DFT results

* yttrium disilicate (110) on indium monoselenide (0001) (P63/mmc): r2SCAN+rVV10 with HSE06 band edges valence-band offset (film minus the substrate) -1.82 eV, conduction-band offset (film minus the substrate) 3.67 eV
* α-MgH2 [P42/mnm]: DFT-r2SCAN incompressibility 54 GPa; vs measured: bulk modulus = 45 GPa (TiO2 type)
* C22H16N2O [P1]: r2SCAN+rVV10 shear modulus 5.4 GPa, tensile modulus 14.1 GPa, Poisson's ratio 0.31, theoretical density 1.41 g/cm3, B 12.2 GPa, elastic anisotropy index Aᵁ 2.3
* hexagonal barium oxide [P63/mmc, #194]: r2SCAN+rVV10 shifted to the HSE06 gap direct absorption onset at α = 1 μm⁻¹ 4.10 eV, calculated excess of the optical onset over the energy gap 0.61 eV, direct absorption onset at α = 10 μm⁻¹ 5.14 eV, α at 589 nm (direct transitions only) 0.00 per μm, photovoltaic efficiency limit of a 0.5 μm film from direct optical transitions 0.0 %
* InGaAl2N4 [P-42m]: DFT-HSE06 calculated direct band gap 3.132 eV
* anatase titanium dioxide, +1% biaxial strain in the (100) plane: DFT-r2SCAN V/N 11.6 Å^3/atom; vs measured: unstrained TiO2 (I41/amd): volume = 11.36 Å³/atom (diffraction)
* monoclinic Rb3ScPu2Te6 [C2/m, #12]: r2SCAN+rVV10 avg. Bader vol. (Rb) 29.8 Å^3, avg. Bader vol. (Sc) 12.4 Å^3, avg. Bader vol. (Pu) 23.6 Å^3, avg. Bader vol. (Te) 49.1 Å^3
* Ag5In2Ga4 [C2/m]: DFT-r2SCAN gallium 4s occupation number per atom 1.3, mean energy of the filled gallium 4s states measured from the Fermi level -6.16 eV, gallium 4p occupation number per atom 2.2, mean energy of the filled gallium 4p states measured from the Fermi level -3.46 eV
* monoclinic zirconia, defect pair of Zr-site Ti and an interstitial F atom: DFT-HSE06 (remark: Ti_Zr–F_i can rearrange into a lower defect; F_i can rearrange into a lower defect) binding energy of the complex for Ti_Zr^{0} + F_i^{-} → (Ti_Zr-F_i)^{-} (positive means attraction) 0.19 eV, binding energy of the complex for Ti_Zr^{-} + F_i^{-} → (Ti_Zr-F_i)^{2-} (positive means attraction) 0.02 eV
* tetragonal Fe5Ge2B(111) slab [I4/mcm, #140]: DFT-r2SCAN E_vac − EF 4.42 eV
* tetragonal Li5AgSb2O8 [P-4, #81]: DFT-PBEsol (remark: doubtful: the cell and its end members may not have kept one structure) ΔE_mix vs. P-43n Ag3SbO4 and P-43n Li3SbO4 12.02 meV atom⁻¹
* BaVSe3 [P21/m]: r2SCAN+rVV10 avg. Bader vol. (Ba) 27.9 Å^3, avg. Bader vol. (V) 10.5 Å^3, avg. Bader vol. (Se) 32.6 Å^3
* orthorhombic MgHf2Pt3 [Imma, #74]: DFT-r2SCAN volume-specific absorption cross-section σ_abs/V of a small sphere in H₂O (400–700 nm) 26 μm²/μm³, volume-specific absorption cross-section σ_abs/V of a small sphere in H₂O (700–1350 nm) 5.6 μm²/μm³
* orthorhombic CdZn2Ge3As2P4 [Fdd2, #43]: DFT-HSE06 calculated smallest valence-to-conduction band separation at the same k-point 1.65 eV
* Li2CdI4 [P-42m], +2.4% biaxial strain in the (001) plane: DFT (LDA) lowest optical phonon frequency at Γ (imaginary shown as negative) 38.36 cm^-1, orientationally averaged electronic relative permittivity εr,∞ 4.103, polarization-averaged long-wavelength refractive index 2.026, birefringence n∥ − n⊥ relative to the optic axis -0.020
* C2/m As2Te3(100) on Pm-3m Sr3BiN(110): r2SCAN+rVV10 interfacial work of separation 0.59 J m⁻², shortest interatomic distance across the interface 3.15 angstrom
* orthorhombic MgNiZn [Imma, #74], on the lattice of MgIrZn: DFT-HSE06 calculated E_gap 0.00 eV
* orthorhombic LaRhGa2 [Cmmm, #65]: DFT-r2SCAN elastic tensor component C44 40.0 GPa, elastic tensor component C55 16.9 GPa, elastic tensor component C66 45.1 GPa
* tetragonal Ni4Pt [I4/m, #87]: DFT-r2SCAN theoretical density 12.33 g/cm3, decomposition energy (negative if stable) 6 meV atom⁻¹, atomization energy per atom 4.90 eV/atom, electronic density of states at the Fermi level N(EF) 1.10 per eV per atom
* Sr2Rh2Cu15 [R-3m]: DFT-r2SCAN imaginary part of the dielectric constant due to interband transitions at 3 eV 11, imaginary part of the dielectric constant due to interband transitions at 5 eV 4.4
* monoclinic TaSb3O8 [Pc, #7]: DFT-r2SCAN elastic tensor component C11 155 GPa, elastic tensor component C12 57.7 GPa, elastic tensor component C13 41.8 GPa, elastic tensor component C22 208 GPa, elastic tensor component C23 23.1 GPa, elastic tensor component C33 216 GPa
* HfRhPdAu [Pmmm]: DFT-r2SCAN imaginary part of the dielectric constant due to interband transitions at 3 eV 32, imaginary part of the dielectric constant due to interband transitions at 5 eV 9.0
* BiSnSbO6 [P-31c]: DFT-r2SCAN valence-band hole effective mass within the ab plane 0.79 m0, mh* (∥ c) 0.56 m0
* trigonal RaFeRuO6 [P312, #149]: r2SCAN+U iron 3d occupation number per atom 5.7, Fe 3d-band center vs. VBM (occupied states) -5.94 eV, ruthenium 4d occupation number per atom 5.5, Ru 4d-band center vs. VBM (occupied states) -4.49 eV, oxygen 2p occupation number per atom 4.9, O 2p-band center vs. VBM (occupied states) -3.47 eV
* triclinic LiMoOBr2F3 [P-1, #2]: rev-vdW-DF2 V/N 19.0 Å^3/atom
* monoclinic Ag2ZrS3 [C2/m, #12]: DFT-r2SCAN hole effective mass along the b axis 0.85 m0, hole effective mass mh* at 17° to the [10−1] axis 2.2 m0, hole effective mass mh* at 32° to the [101] axis 13 m0
* hexagonal Mg3La3Pd2In [P-62m, #189]: DFT-r2SCAN a-axis length 7.653 angstrom, lattice constant c 4.479 angstrom, theoretical density 5.974 g/cm3, mean nearest-neighbour distance 3.018 angstrom, minimum interatomic distance 2.925 angstrom
* orthorhombic In4HgTe3 [Fmmm, #69]: DFT-PBEsol calculated E_gap 0.00 eV
* cubic CsSrIrH6 [F-43m, #216]: HSE06+BSE E_opt (first bright exciton) 3.393 eV, n at 589 nm including e–h interaction 2.098
* hexagonal PrAgSn [P63mc, #186]: r2SCAN with spin–orbit coupling (remark: The undoped crystal's own electrons and holes change the coefficient by 10 μV/K or more up to 10²⁰ per cm³ at 300 K, up to 10²⁰ at 600 K and up to 10²⁰ at 900 K, and the second set's often at heavier doping and lower temperature too. Those values, of which some even have their sign reversed, hang on the overlap, and on giving electrons and holes the same relaxation time. r2SCAN can close a real gap. In the DFT code and without spin-orbit coupling, HSE06 gives these bands no gap) thermoelectric power of the undoped crystal at 300 K with density-of-states scattering 55 μV K⁻¹, thermoelectric power of the undoped crystal at 600 K with density-of-states scattering 67 μV K⁻¹, thermoelectric power of the undoped crystal at 900 K with density-of-states scattering 47 μV K⁻¹
* monoclinic Ti2Mo4Ga3C3 [C2/c, #15]: DFT-r2SCAN avg. Bader vol. (Ti) 9.4 Å^3, avg. Bader vol. (Mo) 14.1 Å^3, avg. Bader vol. (Ga) 17.9 Å^3, avg. Bader vol. (C) 10.1 Å^3
* monoclinic In2TeSSe [Cc, #9]: DFT-r2SCAN E_form -0.61 eV/atom